Calculated properties

r2SCAN+rVV10 predicts that ArNiF4 (space group P-1, no. 2) has a volume per atom of 15.2 Å^3/atom.
r2SCAN+U predicts that NaBaFeIrO6 (space group R3, no. 146) has a volume per atom of 12.2 Å^3/atom.
PET-OMAD-S (machine-learned potential) gives Li2MgTl (space group Fm-3m, no. 225) a volume per atom of 18.5 Å^3/atom. In experiments on it, the volume is 19.68 Å³/atom (diffraction).
DFT (r2SCAN) gives antifluorite Li2O a volume per atom of 8.0 Å^3/atom. In experiments on it, the volume is 8.22 Å³/atom (diffraction).
PET-OMAD-S (machine-learned potential) gives TaAl (space group P-3m1, no. 164) a volume per atom of 16.9 Å^3/atom.
DFT (r2SCAN) gives CaPd2Si2 (space group I4/mmm, no. 139) a volume per atom of 17.4 Å^3/atom.
DFT (r2SCAN) predicts that K4Au3I (space group R-3m, no. 166) has a volume per atom of 32.9 Å^3/atom.
r2SCANh gives LiBiO3 (space group Pccn, no. 56) a volume per atom of 11.6 Å^3/atom.
DFT-PBEsol gives PbPtSeTe (space group R3m) a volume per atom of 24.9 Å^3/atom.
DFT-PBE gives ScMgCu4 (space group F-43m, no. 216) a volume per atom of 14.8 Å^3/atom.
MACE-MPA-0 (machine-learned potential) predicts that BaRh2P2 (space group I4/mmm) has a volume per atom of 20.6 Å^3/atom.
DFT (r2SCAN) predicts that L12 LuAl3 has a volume per atom of 18.0 Å^3/atom.